Computed values

formula; space group; system; functional; remark; result; expt.
orthorhombic Y₅FeAu₂; Pbam; -; DFT-r2SCAN; -; Fe-projected spin moment magnitude from a calculation with spin-orbit coupling 1.28 Bohr magnetons; -
cubic TiFeRhAl; F4̄3m; holes; r2SCAN + spin-orbit coupling; The undoped crystal's own electrons and holes change the coefficient by 10 μV/K or more up to 10¹⁹ per cm³ at 600 K and up to 10²⁰ at 900 K, and the second set's often at heavier doping and lower temperature too. Those values hang on the gap, and on giving electrons and holes the same relaxation time. HSE06 gives these bands a gap of 1.28 eV; "Seebeck coefficient at room temperature and a carrier concentration of 1e+18 cm⁻³ 483 μV/K; Seebeck coefficient at room temperature and a carrier concentration of 1e+19 cm⁻³ 294 μV/K; Seebeck coefficient at room temperature and a carrier concentration of 1e+20 cm⁻³ 122 μV/K; Seebeck coefficient at room temperature and a carrier concentration of 1e+21 cm⁻³ 30 μV/K"; -
monoclinic C₁₄H₁₈Ag₂Br₄N₂; P2₁/c; -; r2SCAN+rVV10 shifted to the HSE06 gap; -; "refractive index in the long-wavelength limit 1.79; high-frequency dielectric constant ε∞ 3.20; RI at 589 nm 1.83; Δn (long-wavelength limit) 0.162; double refraction for 589 nm light 0.179; Abbe no. 22"; -
Zr3Rh; Cmcm; -; DFT-r2SCAN; -; maximum phonon energy 25 meV; -
ScAs contact to AlP(001); -; -; DFT-r2SCAN; -; interface energy 1.12 J/m^2; -
tetragonal Y₃Rh₂Au; P4/mmm; -; DFT (LDA); doubtful; mean density of states in a window of roughly ±0.2 eV centred on EF 0.557 states/eV per atom; -
triclinic Y₂MoO₃(SeO₃)₃; P1̄; -; DFT-r2SCAN; -; "E above hull 0.0 meV/atom; cohesive energy (E_coh) 5.15 eV per atom; density 4.92 g cm⁻³"; -
β-Ga2O3; C2/m; -; PBE0; -; E_f -1.97 eV per atom; formation enthalpy = -1089 kJ/mol (298 K, Kubaschewski thermochemical tables)
orthorhombic NaYSiO₄ (sodium yttrium orthosilicate); Pnma; -; DFT-r2SCAN; -; "αe 2.33; polaron binding energy for electrons 165 meV; m*_pol (electron) 0.85 m0; effective LO phonon energy ħω_LO 68 meV"; -
orthorhombic Sr₂Mg₅In₅; Pmmm; -; DFT-r2SCAN; -; E_f -0.27 eV per atom; -
monoclinic FeCo₆; C2/m; -; DFT-r2SCAN; -; magnetic moment at the Fe site 2.96 Bohr magnetons; -
half-Heusler TbPtSb; -; point defect Te(Sb), in the growth limit that most favours this defect; r2SCAN with HSE06 band edges; further charges may be stable; midgap formation energy 0.67 eV; -
orthorhombic SiSeS (021) surface; Ima2; -; r2SCAN+rVV10; -; surface energy 0.12 J/m^2; -
norsethite barium magnesium carbonate (101̄4) surface; R3̄m; O termination above 2 O, from the bulk band edges; DFT-HSE06; -; surface IP 7.07 eV; -
orthorhombic Ba₂SnBi₂ (001) surface; Immm; t_film = 15.3 Å; DFT-HSE06; -; workfunction 1.29 eV; -
Cr₃Si contact to F-terminated diamond(111); -; -; r2SCAN with HSE06 band edges; this method failed its lab check; "n-type Schottky barrier 0.51 eV; p-type Schottky barrier 4.78 eV"; -
orthorhombic zinc germanium dinitride; -; conduction electrons; HSE06 + spin-orbit coupling; -; "Seebeck coefficient at 900 K and a carrier concentration of 1e+18 cm⁻³ -444 μV/K; Seebeck coefficient at 900 K and a carrier concentration of 1e+19 cm⁻³ -251 μV/K; Seebeck coefficient at 900 K and a carrier concentration of 1e+20 cm⁻³ -94 μV/K"; -
orthorhombic PbZnVO₄(OH) (lead zinc vanadate hydroxide); Pnma; -; DFT-r2SCAN; -; "electron density-of-states effective mass 7.6 m0; effective conduction band density of states (300 K) 5.3e+20 per cm³; energy difference between the first and second conduction bands 0.00 eV; mh 2.4 m0; hole DOS effective mass 2.4 m0; 300 K effective density of valence-band states NV 9.2e+19 per cm³"; -
monoclinic As₂TeSe₂; C2/m; -; r2SCAN+rVV10; -; "density 5.53 g cm⁻³; decomposition energy ΔEd (compound minus competing phases) 1 meV/atom; cohesive energy (E_coh) 2.89 eV per atom"; -
C6H6N4O2; P-1; -; r2SCAN+rVV10; -; bulk modulus 21 GPa; -
triclinic CuNpO₂(TeO₃)₂; P1̄; -; r2SCAN+rVV10; -; computed Eg 1.38 eV; -
tetragonal Sr₈P₅Te; I4̄; -; r2SCAN+rVV10; -; "unscreened plasma energy of the conduction electrons 1.46 eV; position of the lowest plasmon resonance 0.99 eV; spectral width of the transmission window above the plasmon 0.00 eV; solar absorptance at zero transmittance 76 %; luminous transmittance of a 10 nm thick film 81 %; spectral extent of optical hyperbolicity 0.00 eV"; -
rhombohedral HfWZr₂C₄; R3̄m; -; DFT-r2SCAN; -; E_f -0.83 eV per atom; -
monoclinic Sc₆Ge₂PTe₃; C2/m; -; DFT-r2SCAN; -; "unscreened plasma energy of the conduction electrons 2.90 eV; lowest principal unscreened plasma frequency 2.49 eV; position of the lowest plasmon resonance 0.70 eV; spectral width of the transmission window above the plasmon 0.00 eV; solar absorptance at zero transmittance 59 %; luminous transmittance of a 10 nm thick film 36 %"; -